Simulation summary

NaMgBi [P4/nmm]; r2SCAN+rVV10; shear modulus G: 16.2 GPa; E: 40.5 GPa; ν: 0.25; density: 4.99 g/cc; bulk modulus of elasticity: 27.4 GPa; universal anisotropy factor AU: 0.63
IrMn3 [P63/mmc]; r2SCAN; shear modulus G: 56 GPa
Hf2AuC [Cmcm]; r2SCAN; shear modulus G: 65.4 GPa; E: 175 GPa; ν: 0.34; density: 14.7 g/cc; bulk modulus of elasticity: 181 GPa; universal anisotropy factor AU: 3.9
Y3Ni2Zn9 [Immm]; r2SCAN; shear modulus G: 34 GPa; E: 90 GPa
O5V2 [P1]; r2SCAN+rVV10; shear modulus G: 22.7 GPa; E: 58.1 GPa; ν: 0.28; density: 3.28 g/cc; bulk modulus of elasticity: 20.5 GPa; universal anisotropy factor AU: 6.7 [measured: O5V2 (Pmmn): density = 3.357 g/cm³, bulk modulus = 50 GPa]
CdSeTeZn [R3m]; r2SCAN+rVV10; shear modulus G: 19.1 GPa; E: 51.2 GPa; ν: 0.34; density: 5.65 g/cc; bulk modulus of elasticity: 53.0 GPa; universal anisotropy factor AU: 0.98
CaGe2Pd4 [P42/mnm]; r2SCAN; shear modulus G: 39.1 GPa; E: 107 GPa; ν: 0.36; density: 8.44 g/cc; bulk modulus of elasticity: 129 GPa; universal anisotropy factor AU: 0.57
monoclinic ErKO8W2; r2SCAN; shear modulus G: 44.5 GPa; E: 117 GPa; ν: 0.32; density: 7.51 g/cc; bulk modulus of elasticity: 105 GPa; universal anisotropy factor AU: 1.2
AlCu2O2 [P-3m1]; r2SCAN; shear modulus G: 63 GPa; E: 168 GPa
SrAuCd [Pnma]; r2SCAN; shear modulus G: 19.0 GPa; E: 50.7 GPa; ν: 0.34; density: 8.43 g/cc; bulk modulus of elasticity: 51.1 GPa; universal anisotropy factor AU: 0.57
CaNi4Cu8 [I4/mmm]; r2SCAN; shear modulus G: 58.2 GPa; E: 154 GPa; ν: 0.32; density: 8.00 g/cc; bulk modulus of elasticity: 141 GPa; universal anisotropy factor AU: 0.60
BrClSr [Pnma]; r2SCAN+rVV10; shear modulus G: 7 GPa; E: 20 GPa
ErNiAl [P-62m]; r2SCAN; shear modulus G: 39 GPa; E: 104 GPa
Sr2Cu4Ge3Si [P-4m2]; r2SCAN; shear modulus G: 42.0 GPa; E: 108 GPa; ν: 0.28; density: 6.20 g/cc; bulk modulus of elasticity: 81.9 GPa; universal anisotropy factor AU: 0.10
Al18Mg3Ti2 [Fd-3m]; r2SCAN; shear modulus G: 55.7 GPa; E: 138 GPa; ν: 0.24; density: 2.76 g/cc; bulk modulus of elasticity: 86.8 GPa; universal anisotropy factor AU: 0.03
Co8Ni5 [R-3m]; r2SCAN; shear modulus G: 60 GPa; E: 165 GPa
GeSc5Te5 [C2/m]; r2SCAN; shear modulus G: 39 GPa; E: 95 GPa
Cu2Ge4VZr [P4mm]; r2SCAN; shear modulus G: 82.9 GPa; E: 206 GPa; ν: 0.24; density: 7.64 g/cc; bulk modulus of elasticity: 133 GPa; universal anisotropy factor AU: 0.23
Ag2CaGeS4 [P-42m]; r2SCAN; shear modulus G: 10 GPa; E: 28 GPa
CoFeO3 [R-3]; r2SCAN; shear modulus G: 95 GPa; E: 250 GPa
cubic Laves phase Ir2Nd; r2SCAN; shear modulus G: 82.0 GPa; E: 216 GPa; ν: 0.32; density: 15.7 g/cc; bulk modulus of elasticity: 200 GPa; universal anisotropy factor AU: 0.15
LuO4V [Cmcm]; r2SCAN; shear modulus G: 42.4 GPa; E: 108 GPa; ν: 0.28; density: 5.61 g/cc; bulk modulus of elasticity: 73.4 GPa; universal anisotropy factor AU: 0.82 [measured: LuO4V (I41/amd): bulk modulus = 147 GPa (powder, high-pressure X-ray diffraction in methanol-ethanol); LuO4V (zircon type, I41/amd): density = 6.23 g/cm³]
S3SeSr4 [P4/mmm]; r2SCAN+rVV10; shear modulus G: 34.6 GPa; E: 85.0 GPa; ν: 0.23; density: 3.89 g/cc; bulk modulus of elasticity: 52.1 GPa; universal anisotropy factor AU: 0.60
Co(H2PO2)Cl·H2O [Pbca]; r2SCAN; shear modulus G: 9 GPa; E: 23 GPa